Computed values

Sn₂Mg (R3̄m) was studied in r²SCAN, where its lowest optical phonon at the zone centre (negative if imaginary) equals 133.9 cm⁻¹, its mean linear thermal expansion coefficient at 300 K equals 16.68 10⁻⁶/K, its mean Grüneisen parameter at 300 K equals 1.414, its heat capacity at constant pressure at 300 K equals 74.52 J/(mol K) and its entropy at 298.15 K equals 130.23 J/(mol K).

Al₅GaP₃Sb₃ (Pmm2) was studied in r²SCAN, where its lowest optical phonon at the zone centre (negative if imaginary) equals 57.08 cm⁻¹, its mean linear thermal expansion coefficient at 300 K equals 4.104 10⁻⁶/K, its mean Grüneisen parameter at 300 K equals 0.576, its heat capacity at constant pressure at 300 K equals 263.6 J/(mol K) and its entropy at 298.15 K equals 330.6 J/(mol K).

AlB3P3As (Pm) was studied in PET-OMAD-S (machine-learned potential), where its lowest optical phonon at the zone centre (negative if imaginary) equals 93.54 cm⁻¹, its mean linear thermal expansion coefficient at 300 K equals 3.364 10⁻⁶/K, its mean Grüneisen parameter at 300 K equals 0.606, its heat capacity at constant pressure at 300 K equals 140.72 J/(mol K) and its entropy at 298.15 K equals 119.76 J/(mol K).

TiSnO₃ (P2₁/m) was studied in r²SCAN, where its lowest optical phonon at the zone centre (negative if imaginary) equals 49.85 cm⁻¹, its mean linear thermal expansion coefficient at 300 K equals 6.306 10⁻⁶/K, its mean Grüneisen parameter at 300 K equals 0.338, its heat capacity at constant pressure at 300 K equals 98.05 J/(mol K) and its entropy at 298.15 K equals 113.75 J/(mol K).

ZrY₃O (Pm3̄m) was studied in GGA-PBEsol, where its lowest optical phonon at the zone centre (negative if imaginary) equals 127.6 cm⁻¹, its mean linear thermal expansion coefficient at 300 K equals 10.45 10⁻⁶/K, its mean Grüneisen parameter at 300 K equals 1.377, its heat capacity at constant pressure at 300 K equals 122.05 J/(mol K) and its entropy at 298.15 K equals 174.15 J/(mol K).

AlY₃N (Pm3̄m) was studied in r²SCAN, where its lowest optical phonon at the zone centre (negative if imaginary) equals 142.8 cm⁻¹, its mean linear thermal expansion coefficient at 300 K equals 8.029 10⁻⁶/K, its mean Grüneisen parameter at 300 K equals 1.294, its heat capacity at constant pressure at 300 K equals 114.90 J/(mol K) and its entropy at 298.15 K equals 146.90 J/(mol K).

Within GGA-PBEsol, WTa₃ (P4/mmm) is found to have a lowest optical phonon at the zone centre (negative if imaginary) of 118.9 cm⁻¹, a mean linear thermal expansion coefficient at 300 K of 5.936 10⁻⁶/K, a mean Grüneisen parameter at 300 K of 1.738, a heat capacity at constant pressure at 300 K of 100.00 J/(mol K) and an entropy at 298.15 K of 151.40 J/(mol K).

Within r²SCAN, InAl5Sb6 (R3) is found to have a lowest optical phonon at the zone centre (negative if imaginary) of 46.07 cm⁻¹, a mean linear thermal expansion coefficient at 300 K of 4.451 10⁻⁶/K, a mean Grüneisen parameter at 300 K of 0.570, a heat capacity at constant pressure at 300 K of 276.2 J/(mol K) and an entropy at 298.15 K of 409.1 J/(mol K).

GaPtNb (F4̄3m) was studied in GGA-PBEsol, where its lowest optical phonon at the zone centre (negative if imaginary) equals 191.6 cm⁻¹, its mean linear thermal expansion coefficient at 300 K equals 6.247 10⁻⁶/K, its mean Grüneisen parameter at 300 K equals 1.594, its heat capacity at constant pressure at 300 K equals 70.89 J/(mol K) and its entropy at 298.15 K equals 95.58 J/(mol K).

Within GGA-PBEsol, CuIn2 (Fm-3m) is found to have a lowest optical phonon at the zone centre (negative if imaginary) of 124.7 cm⁻¹, a mean linear thermal expansion coefficient at 300 K of 18.68 10⁻⁶/K, a mean Grüneisen parameter at 300 K of 1.998, a heat capacity at constant pressure at 300 K of 75.87 J/(mol K) and an entropy at 298.15 K of 126.36 J/(mol K).

lanthanum niobate (LaNbO4) (P2/c) was studied in r²SCAN, where its lowest optical phonon at the zone centre (negative if imaginary) equals 112.4 cm⁻¹, its mean linear thermal expansion coefficient at 300 K equals 7.460 10⁻⁶/K, its mean Grüneisen parameter at 300 K equals 1.345, its heat capacity at constant pressure at 300 K equals 117.66 J/(mol K) and its entropy at 298.15 K equals 121.32 J/(mol K). As measured, LaNbO4 (C2/c) has a linear thermal expansion coefficient of 16 10⁻⁶/K (polycrystal, 100% dense, 323 to 773 K, dilatometry).

ordered Si₀.₅Sn₀.₅O₂ (P2₁/c) was studied in GGA-PBEsol, where its lowest optical phonon at the zone centre (negative if imaginary) equals 137.6 cm⁻¹, its mean linear thermal expansion coefficient at 300 K equals 5.309 10⁻⁶/K, its mean Grüneisen parameter at 300 K equals 1.207, its heat capacity at constant pressure at 300 K equals 50.82 J/(mol K) and its entropy at 298.15 K equals 41.37 J/(mol K).

Pd₂SrAs₂ (I4/mmm) was studied in r²SCAN, where its lowest optical phonon at the zone centre (negative if imaginary) equals 31.22 cm⁻¹, its mean linear thermal expansion coefficient at 300 K equals 18.58 10⁻⁶/K, its mean Grüneisen parameter at 300 K equals 2.439, its heat capacity at constant pressure at 300 K equals 127.25 J/(mol K) and its entropy at 298.15 K equals 213.95 J/(mol K). In the lab, it shows a heat capacity of 124 J/(mol K) (300 K, relaxation calorimetry).

Sr2HgGe (Fm-3m) was studied in GGA-PBEsol, where its lowest optical phonon at the zone centre (negative if imaginary) equals 58.16 cm⁻¹, its mean linear thermal expansion coefficient at 300 K equals 17.81 10⁻⁶/K, its mean Grüneisen parameter at 300 K equals 1.436, its heat capacity at constant pressure at 300 K equals 100.32 J/(mol K) and its entropy at 298.15 K equals 195.72 J/(mol K).

GaInSc₂N₄ (Cmmm) was studied in PET-OMAD-S (machine-learned potential), where its lowest optical phonon at the zone centre (negative if imaginary) equals 96.83 cm⁻¹, its mean linear thermal expansion coefficient at 300 K equals 10.10 10⁻⁶/K, its mean Grüneisen parameter at 300 K equals 1.937, its heat capacity at constant pressure at 300 K equals 163.76 J/(mol K) and its entropy at 298.15 K equals 162.00 J/(mol K).

Pd₂PtHf (P4/mmm) was studied in GGA-PBEsol, where its lowest optical phonon at the zone centre (negative if imaginary) equals 109.0 cm⁻¹, its mean linear thermal expansion coefficient at 300 K equals 8.704 10⁻⁶/K, its mean Grüneisen parameter at 300 K equals 2.272, its heat capacity at constant pressure at 300 K equals 98.08 J/(mol K) and its entropy at 298.15 K equals 146.52 J/(mol K).

titanium aluminide (TiAl) (P6̄m2) was studied in GGA-PBEsol, where its lowest optical phonon at the zone centre (negative if imaginary) equals 183.0 cm⁻¹, its mean linear thermal expansion coefficient at 300 K equals 10.28 10⁻⁶/K, its thermal expansion coefficient across the c axis at 300 K equals 14.34 10⁻⁶/K, its thermal expansion coefficient along the c axis at 300 K equals 2.169 10⁻⁶/K, its mean Grüneisen parameter at 300 K equals 1.422 and its heat capacity at constant pressure at 300 K equals 47.62 J/(mol K). As measured, TiAl (L1_0, P4/mmm) has a linear thermal expansion coefficient of 11 10⁻⁶/K. As measured, TiAl (P4/mmm) has a linear thermal expansion coefficient of 11 10⁻⁶/K (296 to 1273 K) and a heat capacity of 48.6 J/(mol K).

Within PET-OMAD-S (machine-learned potential), Y2PtAg (Fm-3m) is found to have a lowest optical phonon at the zone centre (negative if imaginary) of 61.58 cm⁻¹, a mean linear thermal expansion coefficient at 300 K of 12.32 10⁻⁶/K, a mean Grüneisen parameter at 300 K of 1.918, a heat capacity at constant pressure at 300 K of 99.40 J/(mol K) and an entropy at 298.15 K of 180.36 J/(mol K).

tellurium (Te) (R3̄) was studied in GGA-PBEsol, where its lowest optical phonon at the zone centre (negative if imaginary) equals 65.43 cm⁻¹, its mean linear thermal expansion coefficient at 300 K equals 12.90 10⁻⁶/K, its mean Grüneisen parameter at 300 K equals 0.660, its heat capacity at constant pressure at 300 K equals 24.72 J/(mol K) and its entropy at 298.15 K equals 49.27 J/(mol K). In experiments on Te (A8, P3121), the linear thermal expansion coefficient is 16.8 10⁻⁶/K (313 K). In experiments on Te (P3121), the Grüneisen parameter is 1.28 (298 K). In experiments on Te (hexagonal, P3121), the heat capacity is 25.1 J/(mol K) (298 K). In experiments on Te (trigonal, P3121), the standard entropy is 49.7 J/(mol K) (298 K).

NiV₃ (Pm3̄n) was studied in PET-OMAD-S (machine-learned potential), where its lowest optical phonon at the zone centre (negative if imaginary) equals 173.7 cm⁻¹, its mean linear thermal expansion coefficient at 300 K equals 8.377 10⁻⁶/K, its mean Grüneisen parameter at 300 K equals 1.612, its heat capacity at constant pressure at 300 K equals 93.00 J/(mol K) and its entropy at 298.15 K equals 108.44 J/(mol K).

C15 Co₂Zr was studied in GGA-PBEsol, where its lowest optical phonon at the zone centre (negative if imaginary) equals 105.4 cm⁻¹, its mean linear thermal expansion coefficient at 300 K equals 9.132 10⁻⁶/K, its mean Grüneisen parameter at 300 K equals 1.854, its heat capacity at constant pressure at 300 K equals 73.50 J/(mol K) and its entropy at 298.15 K equals 95.04 J/(mol K).

ordered AlAs₀.₂₅Sb₀.₇₅ (P4̄m2) was studied in PET-OMAD-S (machine-learned potential), where its lowest optical phonon at the zone centre (negative if imaginary) equals 58.49 cm⁻¹, its mean linear thermal expansion coefficient at 300 K equals 2.423 10⁻⁶/K, its mean Grüneisen parameter at 300 K equals 0.290, its heat capacity at constant pressure at 300 K equals 45.36 J/(mol K) and its entropy at 298.15 K equals 64.10 J/(mol K).

LiNbO3-type magnesium metastannate (MgSnO3) was studied in r²SCAN, where its lowest optical phonon at the zone centre (negative if imaginary) equals 196.2 cm⁻¹, its mean linear thermal expansion coefficient at 300 K equals 6.553 10⁻⁶/K, its mean Grüneisen parameter at 300 K equals 1.259, its heat capacity at constant pressure at 300 K equals 93.10 J/(mol K) and its entropy at 298.15 K equals 78.40 J/(mol K).

SnPtZnLi (F4̄3m) was studied in GGA-PBEsol, where its lowest optical phonon at the zone centre (negative if imaginary) equals 120.8 cm⁻¹, its mean linear thermal expansion coefficient at 300 K equals 15.73 10⁻⁶/K, its mean Grüneisen parameter at 300 K equals 2.070, its heat capacity at constant pressure at 300 K equals 96.48 J/(mol K) and its entropy at 298.15 K equals 149.00 J/(mol K).

YCuSe2 (C2/m) was studied in GGA-PBEsol, where its lowest optical phonon at the zone centre (negative if imaginary) equals 73.17 cm⁻¹, its mean linear thermal expansion coefficient at 300 K equals 13.46 10⁻⁶/K, its mean Grüneisen parameter at 300 K equals 1.267, its heat capacity at constant pressure at 300 K equals 97.08 J/(mol K) and its entropy at 298.15 K equals 148.64 J/(mol K).

GaAlP2 (P2/m) was studied in GGA-PBEsol, where its lowest optical phonon at the zone centre (negative if imaginary) equals 70.26 cm⁻¹, its mean linear thermal expansion coefficient at 300 K equals 4.621 10⁻⁶/K, its mean Grüneisen parameter at 300 K equals 0.627, its heat capacity at constant pressure at 300 K equals 85.52 J/(mol K) and its entropy at 298.15 K equals 96.56 J/(mol K).

Au₂HfMg (Fm3̄m) was studied in GGA-PBEsol, where its lowest optical phonon at the zone centre (negative if imaginary) equals 71.18 cm⁻¹, its mean linear thermal expansion coefficient at 300 K equals 11.33 10⁻⁶/K, its mean Grüneisen parameter at 300 K equals 2.077, its heat capacity at constant pressure at 300 K equals 99.36 J/(mol K) and its entropy at 298.15 K equals 177.12 J/(mol K).

ordered InAs₀.₅Sb₀.₅ (P4̄m2) was studied in PET-OMAD-S (machine-learned potential), where its lowest optical phonon at the zone centre (negative if imaginary) equals 43.49 cm⁻¹, its mean linear thermal expansion coefficient at 300 K equals 3.578 10⁻⁶/K, its mean Grüneisen parameter at 300 K equals 0.383, its heat capacity at constant pressure at 300 K equals 48.10 J/(mol K) and its entropy at 298.15 K equals 84.24 J/(mol K).

Within GGA-PBEsol, rhombohedral AlBiO₃ is found to have a lowest optical phonon at the zone centre (negative if imaginary) of 83.72 cm⁻¹, a mean linear thermal expansion coefficient at 300 K of 6.497 10⁻⁶/K, a mean Grüneisen parameter at 300 K of 0.930, a heat capacity at constant pressure at 300 K of 96.50 J/(mol K) and an entropy at 298.15 K of 100.55 J/(mol K).

Within PET-OMAD-S (machine-learned potential), LaCd₂Ca (Fm3̄m) is found to have a lowest optical phonon at the zone centre (negative if imaginary) of 67.20 cm⁻¹, a mean linear thermal expansion coefficient at 300 K of 15.45 10⁻⁶/K, a mean Grüneisen parameter at 300 K of 1.352, a heat capacity at constant pressure at 300 K of 99.76 J/(mol K) and an entropy at 298.15 K of 192.12 J/(mol K).

tolovkite (IrSbS) (P213) was studied in r²SCAN, where its lowest optical phonon at the zone centre (negative if imaginary) equals 109.6 cm⁻¹, its mean linear thermal expansion coefficient at 300 K equals 6.433 10⁻⁶/K, its mean Grüneisen parameter at 300 K equals 1.465, its heat capacity at constant pressure at 300 K equals 68.40 J/(mol K) and its entropy at 298.15 K equals 83.79 J/(mol K).

IrSr₂ (Fm3̄m) was studied in DFT-LDA, where its lowest optical phonon at the zone centre (negative if imaginary) equals 112.9 cm⁻¹, its mean linear thermal expansion coefficient at 300 K equals 13.18 10⁻⁶/K, its mean Grüneisen parameter at 300 K equals 1.327, its heat capacity at constant pressure at 300 K equals 76.08 J/(mol K) and its entropy at 298.15 K equals 139.23 J/(mol K).